formula, symmetry, system, experiment, functional, V/N [A^3/atom]
HfTeH2, R-3m, -, -, r2SCAN+rVV10, 15
GaCu6Pd, P-6m2, -, -, DFT-r2SCAN, 12
Mo3Zn2O8, P63mc, -, "volume = 11.03 Å³/atom (293 K, diffraction)", HSEsol, 11
NiCo2Fe, P4/mmm, -, -, EAM (force field), 11
CuCo2O4 (copper cobaltite), Imma, -, -, r2SCAN+U, 10
PdPtTi6, Pm-3, -, -, DFT-HSE06, 16
NbHg3F6, P-31m, -, -, r2SCAN+rVV10, 16
Pd2V3, I4/mmm, -, -, DFT-r2SCAN, 14
Zn2SrCs2Se4, C2/m, -, -, DFT-PBEsol, 30
ordered Sc0.75Ga0.25N, P-43m, -, -, DFT-r2SCAN, 14
ordered Ba0.5Ca1.5ZnNAs, Pm, -, -, DFT-r2SCAN, 21
Bi3Co, P-3, -, -, r2SCAN+rVV10, 29
IrLi7O6, R3, -, -, DFT-r2SCAN, 9
W2CuAl, Pmmm, -, -, r2SCAN+SOC, 15
CsLaCdSe3, Cmcm, -, -, r2SCAN+rVV10, 33
half-Heusler ScPtSb, F-43m, -, -, DFT-r2SCAN, 21
PdY4C2, Cmcm, -, -, DFT-r2SCAN, 20
HgSr2Ge, Pm-3m, -, -, revTPSS, 29
GaBa2Se4, P21/c, -, -, HSE06+D3, 29
ordered Hg0.25Zn0.75Se0.5Te0.5, R3m, -, -, HSEsol, 27
AlWO4, Cmmm, ε_biax = +3.6% in the (010) plane, unstrained AlWO4 (C2/m): volume = 9.78 Å³/atom (diffraction), mBEEF, 10
Sr2Ni4ZnAs3, P-4m2, -, -, DFT-r2SCAN, 17
ZnCd2Mg3S6, P-4m2, -, -, DFT (LDA), 22
W0.75Fe0.25, Im-3m, random alloy, -, DFT-r2SCAN, 15